Crystal & Symmetry & Case & Method & Remark & Result & measured \\
\hline
PbGe₃Si & Imm2 & constrained to the SnGe₃Si lattice & r2SCAN & - & density of states within about 0.2 eV of the Fermi energy 0.047 states/eV per atom & - \\
NbMoCN & R3m & at a pressure of 10 GPa & optB86b-vdW & - & density of states within about 0.2 eV of the Fermi energy 0.426 states/eV per atom; ⟨vF⟩ 4.898 10⁵ m/s & - \\
NbIr2 & P6/mmm & - & r2SCAN & - & density of states within about 0.2 eV of the Fermi energy 1.056 states/eV per atom; ⟨vF⟩ 4.892 10⁵ m/s; isotropic shear modulus μ (Hill approximation) 70.67 GPa; modulus of elasticity (Hill average) 196.3 GPa; C11 452.1 GPa; C12 357.9 GPa & - \\
Sc₂GaP & Cmcm & (001) biaxial strain, ε = +1% & optPBE-vdW & - & density of states within about 0.2 eV of the Fermi energy 0.574 states/eV per atom; energy difference ΔE with respect to the unstrained lattice 1.394 meV per atom; mean in-plane stress σ∥ (positive = tensile) 1.190 GPa & - \\
ordered InP₀.₂₅As₀.₇₅ & R3̄m & - & PBEsol & - & density of states within about 0.2 eV of the Fermi energy 0.558 states/eV per atom; isotropic shear modulus μ (Hill approximation) 28.70 GPa; modulus of elasticity (Hill average) 76.29 GPa; C11 112.1 GPa; C12 49.23 GPa; C13 62.45 GPa & - \\
full-Heusler MnPd₂Sn & - & - & HSE06 & - & density of states within about 0.2 eV of the Fermi energy 0.304 states/eV per atom; near-EF spin polarization -7.50 %; maximum site-projected spin moment 4.500 Bohr magnetons & ordered moment = 4.23 μB (for Mn, magnetic and neutron diffraction study) \\
V₅Ru₂Fe & I4/mmm & under uniaxial strain of -2% in the [001] direction & r2SCAN & - & density of states within about 0.2 eV of the Fermi energy 0.744 states/eV per atom; energy difference ΔE with respect to the unstrained lattice 6.386 meV per atom; applied uniaxial stress (σ > 0 for tension) -7.930 GPa & - \\
InAuSb₂ & Pmm2 & constrained to the InGaSb₂ lattice & PBEsol & doubtful: the cells may differ in a second way, such as a distortion that only some of them made, so their differences needn't come from the stated change & density of states within about 0.2 eV of the Fermi energy 0.441 states/eV per atom; ⟨vF⟩ 9.385 10⁵ m/s & - \\
Sn2PbSi5 & P-42m & - & LDA & - & density of states within about 0.2 eV of the Fermi energy 0.024 states/eV per atom & - \\
YZr₂Ni₂ & I4/mmm & - & optB86b-vdW & - & density of states within about 0.2 eV of the Fermi energy 0.894 states/eV per atom & - \\
Co₆N & P3̄1m & opposite spins on successive (0001) layers & MGGAC & - & density of states within about 0.2 eV of the Fermi energy 0.753 states/eV per atom; maximum site-projected spin moment 1.563 Bohr magnetons & - \\
Cu3AsS4 & P-43m & +1% uniaxial strain along [001] & r2SCAN+D4 & - & density of states within about 0.2 eV of the Fermi energy 0.274 states/eV per atom & - \\
LaRuSnSi & P2₁/m & constrained to the LaRuGeSi lattice & r2SCAN & - & density of states within about 0.2 eV of the Fermi energy 0.353 states/eV per atom; isotropic shear modulus μ (Hill approximation) 67.94 GPa; modulus of elasticity (Hill average) 179.2 GPa; ν_VRH 0.319; longitudinal wave velocity of the polycrystalline aggregate 5.596 km/s; transverse acoustic velocity vT in polycrystalline form 2.888 km/s & - \\
LaTaSi₃ & P6₃/mmc & - & TPSS & - & density of states within about 0.2 eV of the Fermi energy 0.443 states/eV per atom & - \\
FeIr3 & Pm-3m & - & HSE03 & - & density of states within about 0.2 eV of the Fermi energy 0.633 states/eV per atom; near-EF spin polarization 16.33 %; maximum site-projected spin moment 3.550 Bohr magnetons & - \\
CrNi₃S₄ & P4̄3m & - & HSE06 & - & density of states within about 0.2 eV of the Fermi energy 0.718 states/eV per atom & - \\
(110) La₃Cu surface & P4/mmm & 12.8-Å-thick slab & PBEsol & - & density of states within about 0.2 eV of the Fermi energy 1.273 states/eV per atom & - \\
delta-NbNi₃ & - & under uniaxial strain of -2% in the [100] direction & SG4 & - & density of states within about 0.2 eV of the Fermi energy 0.643 states/eV per atom; energy difference ΔE with respect to the unstrained lattice 5.055 meV per atom; applied uniaxial stress (σ > 0 for tension) -6.400 GPa & - \\
Cr₂Mn & Cmcm & (010) biaxial strain, ε = -1.6% & r2SCAN+rVV10 & - & density of states within about 0.2 eV of the Fermi energy 1.059 states/eV per atom; energy difference ΔE with respect to the unstrained lattice 9.183 meV per atom; mean in-plane stress σ∥ (positive = tensile) -8.655 GPa & - \\
(110) RuPt surface & P4/nmm & 5.7-Å-thick slab & PBEsol & doubtful & density of states within about 0.2 eV of the Fermi energy 1.075 states/eV per atom & - \\
CV₂ & P3̄m1 & under uniaxial strain of +1% in the [0001] direction & HSE12 & - & density of states within about 0.2 eV of the Fermi energy 0.302 states/eV per atom; ⟨vF⟩ 3.006 10⁵ m/s; energy difference ΔE with respect to the unstrained lattice 1.658 meV per atom; applied uniaxial stress (σ > 0 for tension) 5.168 GPa & - \\
Sc₂Sn₃ & Immm & - & optPBE-vdW & - & density of states within about 0.2 eV of the Fermi energy 0.602 states/eV per atom & - \\
Co₄CuAl₅ & P4/mmm & - & PBEsol & - & density of states within about 0.2 eV of the Fermi energy 0.420 states/eV per atom; isotropic shear modulus μ (Hill approximation) 111.5 GPa; modulus of elasticity (Hill average) 276.8 GPa; C11 296.0 GPa; C12 120.3 GPa; C13 128.1 GPa & - \\
(112̄0) NiAuSnSb surface & P3m1 & 4.1-Å-thick slab & PBEsol & - & density of states within about 0.2 eV of the Fermi energy 0.563 states/eV per atom & - \\
Ag₂HgSiO₄ & I4̄ & - & LDA & - & density of states within about 0.2 eV of the Fermi energy 0.077 states/eV per atom & - \\
HfNbW₂C₄ & Pmm2 & - & LDA & - & density of states within about 0.2 eV of the Fermi energy 0.394 states/eV per atom & - \\
NpS & Fm3̄m & (001) biaxial strain, ε = +2.4% & PBEsol & - & density of states within about 0.2 eV of the Fermi energy 3.160 states/eV per atom; ⟨vF⟩ 1.114 10⁵ m/s; near-EF spin polarization 79.33 %; maximum site-projected spin moment 3.687 Bohr magnetons; mean in-plane stress σ∥ (positive = tensile) 6.533 GPa & unstrained NpS (Fm-3m): ordered moment = 0.9 μB (for Np) \\
Ca₂Pt₃Ag & R3̄m & - & HSE06 & - & density of states within about 0.2 eV of the Fermi energy 0.423 states/eV per atom; isotropic shear modulus μ (Hill approximation) 47.82 GPa; modulus of elasticity (Hill average) 126.1 GPa; C11 200.0 GPa; C12 83.55 GPa; C13 75.30 GPa & - \\
La2Pd3CuIn4 & P-4m2 & - & PBEsol+SOC & - & density of states within about 0.2 eV of the Fermi energy 0.690 states/eV per atom & - \\
Sc5As4S & I4/mmm & - & PBEsol & - & density of states within about 0.2 eV of the Fermi energy 0.235 states/eV per atom; isotropic shear modulus μ (Hill approximation) 61.80 GPa; modulus of elasticity (Hill average) 152.5 GPa; C11 170.7 GPa; C12 82.95 GPa; C13 31.60 GPa & - \\
CrTl & Fd3̄m & - & mBEEF & - & density of states within about 0.2 eV of the Fermi energy 0.447 states/eV per atom; ⟨vF⟩ 7.837 10⁵ m/s; maximum site-projected spin moment 4.161 Bohr magnetons & - \\
Ba₂CuNiGe₆ & Amm2 & - & HSE06 & - & density of states within about 0.2 eV of the Fermi energy 0.267 states/eV per atom & - \\